Calculated properties

xenotime ErPO$_{4}$ | r2SCAN meta-GGA | bulk elastic modulus: 162 GPa [observed: bulk modulus = 168 GPa]
ferroelectric LiNbO3 (R3c), Na on Li's site, in the growth that favours it most | r2SCAN with HSE06 band edges | defect formation energy of the +3 charge state for E$_{F}$ at the valence band edge: -2.32 eV | defect formation energy of the 0 charge state for E$_{F}$ at the valence band edge: 0.50 eV
Bi$_{6}$TcO$_{12}$ (P$\bar{1}$) | r2SCAN meta-GGA | volume per atom: 15.2 Å3/atom
ThSe$_{2}$ (100) [Pnma] on a Ca$_{3}$SiO (100) [Pnma] substrate | r2SCAN+rVV10 | work of separation: 0.93 J/m^2 | shortest interatomic distance across the interface: 2.87 Å
In$_{2}$AlBAs$_{4}$ (Amm2) | DFT-LDA (remark: without LO-TO splitting) | highest-frequency Γ mode without LO–TO splitting: 536 cm^-1
MoWSi$_{2}$C$_{4}$ (P3m1) | DFT (PBEsol) | lowest zone-center optical phonon frequency (negative if imaginary): 66.07 cm^-1
Fm-3m Ag(111) on I-43m Pd16S7(110) | r2SCAN+rVV10 | work of separation: 2.26 J/m^2 | shortest interatomic distance across the interface: 2.59 Å
stibnite Sb$_{2}$S$_{3}$ (Pnma), Ni incorporated on the Sb sublattice ($\mathrm{Ni_{Sb}}$) (5-fold site), 1 out of 16 | DFT (PBEsol) | cell spin magnetic moment: 1 μB | highest spin magnetic moment among all atomic sites: 0.542 μB
MnPd$_{2}$PtO$_{6}$ (Cmmm) | MACE-MPA-0 (machine-learned potential) | lowest zone-center optical phonon frequency (negative if imaginary): 111.1 cm^-1
LiYTe$_{2}$ (P4/mmm) | r2SCAN meta-GGA | volume per atom: 28.8 Å3/atom
KCrTeO$_{6}$ (P312) | r2SCAN + spin-orbit coupling | Cr orbital moment for magnetization along the c axis: -0.005 μB | local orbital moment on Cr for spin quantisation along the a axis: -0.022 μB
zircon-type ScPO4 (I41/amd) | HSE06 hybrid DFT | calculated smallest direct gap: 6.99 eV
TaI$_{2}$Cl$_{2}$ (Immm), S incorporated on the Cl sublattice ($\mathrm{S_{Cl}}$) | r2SCAN+rVV10 with HSE06 band edges | no. of unpaired electrons for defect charge +1: 0.00 | no. of unpaired electrons for defect charge 0: 1 | no. of unpaired electrons for defect charge -1: 0.00
NbTa3B4 (Pmm2) | r2SCAN meta-GGA | enthalpy of formation: -0.86 eV/atom
Pb$_{6}$CdSTe$_{6}$ (R3m), -1.5% biaxial strain parallel to (0001) | DFT (PBEsol) (remark: without LO-TO splitting) | highest-frequency Γ mode without LO–TO splitting: 191 cm^-1
β-Ga$_{2}$O$_{3}$, He interstitial migration, q=0 | CCSD(T) embedded in RPA+ (remark: this method missed its lab check) | barrier height for migration in the [0 1 0] direction: 0.61 eV
MnTi$_{3}$V$_{2}$(PO$_{4}$)$_{6}$ (R3) | r2SCAN+U and HSE06 | optical dielectric constant: 3.50 | lattice contribution to the permittivity ε$_{latt}$: 7.11 | index of refraction: 1.87 | optical birefringence: 0.140 | reflectivity below the band gap: 0.092 | electronic polarizability volume: 48.0 Å³ per formula unit
Sr$_{3}$PbS$_{4}$ (Pmmm) | r2SCAN shifted to the HSE06 gap + spin-orbit coupling | zero-frequency electronic refractive index: 2.45 | optical dielectric constant: 6.03 | index of refraction n for 589 nm light: 2.82 | long-wavelength birefringence: 0.225 | Δn(589 nm): 0.698 | absorption threshold for vertical transitions at α = 1 μm⁻¹: 2.24 eV
CaCe$_{2}$I$_{6}$ (C2/m) | r2SCAN+rVV10 | electric field gradient V$_{zz}$ at Ca: -0.36 ×10²¹ V/m² | quadrupole asymmetry parameter for calcium: 0.78 | Ca NQCC (absolute value): 0.351 MHz | highest pure quadrupole resonance frequency of calcium: 0.070 MHz
C$_{12}$H$_{6}$Se$_{6}$ (C2/c), external pressure of 8 GPa | PET-OMat-S+D3(BJ) (machine-learned potential) | lowest zone-center optical phonon frequency (negative if imaginary): 65.85 cm^-1
SrCdSbBr (R$\bar{3}$m), neutral H interstitial ($\mathrm{H_{i}}$), simulation box of 32 atoms | r2SCAN+D3(BJ) | maximum host-atom displacement: 0.247 Å
CsPdBr3 (C2/m), +1.5% biaxial strain in the (100) plane | r2SCAN meta-GGA | distance from bromine to the furthest atom in its first coordination sphere: 2.468 Å | lattice strain perpendicular to the (100) planes: -1.572 %
Sc2HfP2 (Immm) | DFT (PBEsol) | lowest zone-center optical phonon frequency (negative if imaginary): 61.02 cm^-1
NbVO$_{4}$F$_{2}$ (P2$_{1}$/c) | r2SCAN+rVV10 | crystal density: 3.36 g cm⁻³ | decomposition energy (negative if stable): 36 meV atom⁻¹ | cohesive energy per atom: 5.98 eV/atom